For Br, the first ionisation energy is 11.81 eV. For Kr, the first ionisation energy is 14.00 eV. The element Rb has a first ionisation energy of 4.18 eV. Sr has a first ionisation energy of 5.69 eV. In the gas phase, Y has a first ionisation energy of 6.22 eV as a free atom. The first ionisation energy of the Zr atom is 6.63 eV.